Computed values

According to r²SCAN, CaCd4O5 (P-6m2) has a theoretical minimum direct band gap of 0.77 eV.
According to r²SCAN, BaEu2(PO4)2 (R-3m) has a theoretical minimum direct band gap of 1.53 eV.
According to HSE06, C8H16N2O2 (P21/c) has a theoretical minimum direct band gap of 5.53 eV and a theoretical energy gap including spin-orbit interaction of 5.53 eV.
At the HSE06 level, KEuPO4 (Pnma) shows a theoretical minimum direct band gap of 3.39 eV.
At the r²SCAN level, NaCuGa2Se4 (I-4) shows a theoretical minimum direct band gap of 1.00 eV.
At the r²SCAN level, Ca2RhNbO6 (P21/c) shows a theoretical minimum direct band gap of 1.39 eV.
According to HSE06, Na2SiAs2 (Ibam) has a theoretical minimum direct band gap of 1.64 eV and a theoretical energy gap including spin-orbit interaction of 1.29 eV.
At the r2SCANh level, ZnInAlO4 (Cmcm) shows a theoretical minimum direct band gap of 3.34 eV, a theoretical energy gap including spin-orbit interaction of 3.17 eV, a ρ of 5.63 g cm⁻³ and an energy relative to competing phases of 93 meV/atom.
At the HSE06 level, HfWO4 (Cmmm) shows a theoretical minimum direct band gap of 0.73 eV.
At the HSE06 level, ordered Sn0.25Si0.75Te (R3m) shows a theoretical minimum direct band gap of 0.26 eV.
According to HSE06, CoPuBr6 (C2/m) has a theoretical minimum direct band gap of 2.07 eV.
According to HSE06, CsRb2SrCl5 (Immm) has a theoretical minimum direct band gap of 5.85 eV and a theoretical energy gap including spin-orbit interaction of 5.85 eV.
At the HSE06 level, Ca2ScGaO5 (Pnma) shows a theoretical minimum direct band gap of 4.50 eV, a ρ of 3.89 g cm⁻³ and an energy relative to competing phases of 7 meV/atom.
At the HSE06 level, C9H9N3O2S2 (P-1) shows a theoretical minimum direct band gap of 4.36 eV and a theoretical energy gap including spin-orbit interaction of 4.30 eV.
According to GW (G₀W₀@r2SCAN), MgZr4O9 (C2/m) has a theoretical minimum direct band gap of 5.75 eV, a QP renormalization factor Z_VBM of 0.77, a QP renormalization factor Z_CBM of 0.83, a theoretical energy gap including spin-orbit interaction of 5.73 eV and a theoretical direct band gap with SOC of 5.75 eV.
At the HSE06 level, Y2O2(O2) (C2/m) shows a theoretical minimum direct band gap of 5.91 eV and a theoretical energy gap including spin-orbit interaction of 5.74 eV.
At the HSE06 level, RaLa3Ni2O8 (Amm2) shows a theoretical minimum direct band gap of 1.37 eV and a theoretical energy gap including spin-orbit interaction of 1.32 eV.
According to an optimally tuned hybrid with spin-orbit coupling, Na2ZnGe2Se6 (I4/mcm) (using the r2SCAN-rVV10 relaxed structure) has a theoretical minimum direct band gap of 3.06 eV.
According to HSE06, YCl2F (Immm) has a theoretical minimum direct band gap of 5.86 eV and a theoretical energy gap including spin-orbit interaction of 5.68 eV.
At the r2SCAN+U level, Lu2BiGa3Mo2O12 (I41/acd) shows a theoretical minimum direct band gap of 2.70 eV.
According to HSE06, 6H-Ba3CaIr2O9 (C2/c) has a theoretical minimum direct band gap of 1.06 eV.
At the r2SCAN+rVV10 level, C18H12CoN2S2 (P21/c) shows a theoretical minimum direct band gap of 1.06 eV.
At the HSE06 level, NaYCoCl6 (P-31c) shows a theoretical minimum direct band gap of 4.56 eV.
According to HSE06, Zn2Sn2As3P (C2) has a theoretical minimum direct band gap of 0.97 eV, a theoretical energy gap including spin-orbit interaction of 0.88 eV and a theoretical direct band gap with SOC of 0.88 eV.
Experimentally, SnS (orthorhombic (GeS-type, Pnma)) has a band gap of 1.16 eV (single crystal, 20 K, x-polarised optical absorption). Experimentally, SnS (orthorhombic puckered-layer (Pmcn), Pnma) has a smallest direct gap of 1.28 eV (300 K, polarized reflection/transmission). According to r2SCAN+rVV10, SnS (tin(II) sulfide) (P-1) has a theoretical minimum direct band gap of 1.31 eV and a theoretical energy gap including spin-orbit interaction of 0.72 eV.
According to HSE06, K3MgBiCN2 (P3m1) has a theoretical minimum direct band gap of 1.14 eV.
According to HSE06, C24H28LiN8PrS4 (I-4) (remark: 4f levels left out) has a theoretical minimum direct band gap of 3.34 eV.
Measurements on CrBr3 (R-3) find an optical gap of 1.68 eV (4.2 K, optical absorption). At the r2SCANh level, CrBr3 (chromium(III) bromide) (R-3) shows a theoretical minimum direct band gap of 3.00 eV.
According to GW (G₀W₀@r2SCAN), NaLaSe2 (R-3m) has a theoretical minimum direct band gap of 4.01 eV, a QP renormalization factor Z_VBM of 0.77, a QP renormalization factor Z_CBM of 0.80, a theoretical energy gap including spin-orbit interaction of 3.28 eV and a theoretical direct band gap with SOC of 3.90 eV.
When MgSiO3 (enstatite, Pbca) is measured, the band gap is 8.8 eV (300 K, normal-incidence specular reflectance). At the HSE06 level, clinoenstatite (MgSiO3) (P21/c) shows a theoretical minimum direct band gap of 6.72 eV.
At the HSE06 level, Rb2Ag2HgCl6 (R-3m) shows a theoretical minimum direct band gap of 2.26 eV, a theoretical energy gap including spin-orbit interaction of 2.19 eV and a theoretical direct band gap with SOC of 2.19 eV.
According to HSE06, Rb2CdSnTe4 (I-42m) has a theoretical minimum direct band gap of 1.83 eV, a theoretical energy gap including spin-orbit interaction of 1.27 eV and a theoretical direct band gap with SOC of 1.78 eV.